First-principles data

compound & space group & case & expt. & functional & remark & result \\
\hline
Pt$_{2}$Pd$_{2}$Mg & #71 & with the lattice vectors of Pt$_{2}$Pd$_{2}$Zn & - & r2SCAN-L & - & density of states within about 0.2 eV of the Fermi level 0.917 states/eV per atom \\
t-hafnia & - & (110) biaxial strain, ε = +3% & unstrained HfO2 (P21/c): volume 11.53 Å³/atom (diffraction) & r²SCAN & - & volume 11.5 Å³/atom \\
PtTaF6 & C2/m & - & - & r2SCAN+rVV10 & - & formation energy -2.47 eV/atom \\
SiGe & #51 & - & Si0.5Ge0.5 (alloy, amorphous): optical gap 1.43 eV (film, hydrogenated a-Si,Ge:H, about 50 at.% Ge, magnetron sputtered, Tauc plot) & HSE & - & calculated band gap 0.95 eV \\
TaV$_{2}$Pd$_{8}$ & #12 & - & - & r²SCAN & - & mean Bader charge (Ta) 1.63 e; mean Bader charge (V) 1.17 e; mean Bader charge (Pd) -0.50 e \\
SrLaBr$_{5}$ & #11 & - & - & r2SCAN+rVV10 & - & energy above hull 82 meV/atom; cohesive energy 4.21 eV/atom; density 4.39 g/cm³ \\
CaLa$_{2}$Ni$_{3}$Pt$_{6}$ & #166 & - & - & r²SCAN & - & states at the Fermi level 0.50 per eV per atom \\
NbTcSi & P-62m & - & - & isotropic Eliashberg theory in PBEsol & - & superconducting temperature by isotropic Eliashberg theory 13.4 K \\
CaAgTi(PO$_{4}$)$_{3}$ & #161 & - & - & r²SCAN & - & hole mass (in the ab plane) 1.2 m_e; hole mass (along c) 1.1 m_e \\
scheelite-type CaZnF$_{4}$(001)/cubic ZrO$_{2}$(110) interface & - & - & - & r2SCAN+rVV10 & - & work of separation 1.46 J/m²; shortest distance across 2.17 Å; interface dipole 0.609 eV \\
CaZn$_{4}$ & #139 & - & - & r²SCAN & - & plasma frequency 7.31 eV; rms Fermi velocity 8.99 ×10⁵ m/s; resistivity times mean free path 8.75 ×10⁻¹⁶ Ω m²; lowest plasma frequency 6.90 eV; highest plasma frequency 7.50 eV; resistivity times mean free path along best axis 8.06 ×10⁻¹⁶ Ω m² \\
tetragonal Cu2ZnTiS4 & I-42m & - & - & GGA-PBEsol & doubtful & hole mass (harmonic mean over directions) 3.060 m_e \\
a-Si$_{26.5}$Al$_{11.4}$O$_{45.9}$N$_{16.1}$ & - & - & - & r2SCAN+rVV10 & a learned potential made the glass & electronic dielectric constant 2.81; static dielectric constant 6.13 \\
Mg$_{2}$InVN$_{4}$ & #31 & - & - & HSE & - & electronic permittivity 5.50; refractive index 2.34; birefringence 0.247; reflectance below the gap 0.162; electronic polarisability 14.7 Å³ per formula unit \\
FePd$_{2}$Pt$_{3}$ & #65 & - & - & r²SCAN & - & resistivity times mean free path along worst axis 13.8 ×10⁻¹⁶ Ω m²; spin polarisation of current 29 % \\
MgHgZnS$_{3}$ & #156 & neutral point defect Vac$_{Zn}$ (site 2 of 2), cell size N$_{atoms}$ = 48 & - & GGA-PBEsol & doubtful: the moment doesn't fit the electron count, so bands are partly filled on this k-mesh & net spin moment of the cell 1.373 μB; largest spin moment on one atom 0.198 μB \\
TiPd$_{5}$Pt$_{6}$ & #71 & - & - & r²SCAN & - & volume 15.0 Å³/atom \\
Pb$_{3}$GeS$_{4}$ & #139 & - & - & r2SCAN+rVV10 & - & density 6.91 g/cm³; energy above competing phases 92 meV/atom; cohesive energy 3.71 eV/atom \\
black phosphorus (P) & - & - & - & HSE06+SOC & - & undoped Seebeck coefficient (a, 300 K) 118 μV/K; undoped Seebeck coefficient (a, 600 K) -87 μV/K; undoped Seebeck coefficient (a, 900 K) -154 μV/K; undoped Seebeck coefficient (b, 300 K) -284 μV/K; undoped Seebeck coefficient (b, 600 K) -158 μV/K; undoped Seebeck coefficient (b, 900 K) -104 μV/K \\
Ra$_{3}$MnPaS$_{6}$ & #167 & - & - & r2SCAN+rVV10 & - & energy above hull 0.0 meV/atom; cohesive energy 5.13 eV/atom; density 6.32 g/cm³; formation energy with spin-orbit coupling -2.049 eV/atom \\
Tl3Pb2BiSe6 & C2/m & - & - & r2SCAN+rVV10 & - & width of hyperbolic range 0.00 eV; mean interband ε2 from 800 to 2500 nm 8.2 \\
Cs$_{4}$CdZnPb$_{2}$ & #12 & - & - & r²SCAN & - & electron mass (along b) 0.37 m_e; electron mass (at 2° from the normal to the bc plane) 0.45 m_e; electron mass (at 2° from c) 0.58 m_e \\
orthorhombic Sr2AuN & Cmcm & - & - & r²SCAN & - & interband ε2 (0.5 eV) 7.2; interband ε2 (0.75 eV) 3.8; interband ε2 (1 eV) 3.9; interband ε2 (1.25 eV) 7.3; interband ε2 (1.5 eV) 13; interband ε2 (2 eV) 15 \\
CH4N2Te & P21/c & - & - & LDA & - & calculated band gap 2.79 eV \\
Pb$_{3}$Ge$_{2}$Sn & #119 & - & - & AM05 & - & density of states within about 0.2 eV of the Fermi level 0.258 states/eV per atom \\
Ba$_{3}$PtS$_{2}$ (001) surface & #71 & top layer half a layer of BaPt, then BaS, from the bulk band edges & - & HSE & - & surface electron affinity 1.83 eV \\
SrV$_{2}$MoO$_{8}$ & #12 & (010) biaxial strain, ε = -2.25% & - & PBEsol+U & - & magnetic moment 0.17 μB/atom \\
LaCuTeS & P21/c & electrons & - & HSE06+SOC & - & highest power factor over relaxation time (300 K) 4.1 ×10¹⁰ W/(m K² s); highest power factor over relaxation time (600 K) 11 ×10¹⁰ W/(m K² s); highest power factor over relaxation time (900 K) 18 ×10¹⁰ W/(m K² s) \\
ZnIn$_{2}$Te$_{2}$Se$_{2}$ & #1 & - & - & r2SCAN+rVV10 & - & field gradient Vzz (Zn) -0.82 ×10²¹ V/m²; field gradient's asymmetry (Zn) 0.67; quadrupole coupling size (Zn) 2.41 MHz; highest NQR line (Zn) 0.673 MHz \\
BaZnBe$_{2}$(BO$_{3}$)$_{2}$F$_{2}$ & #147 & - & - & r²SCAN & - & highest polar longitudinal frequency 1381 cm-1 \\
C$_{11}$H$_{18}$INO$_{6}$ & #4 & - & - & r2SCAN+rVV10 & - & volume 9.4 Å³/atom \\
LiSr$_{2}$ReN$_{4}$ & #11 & - & - & DD-r2SCANH with spin-orbit coupling & - & calculated band gap 3.49 eV \\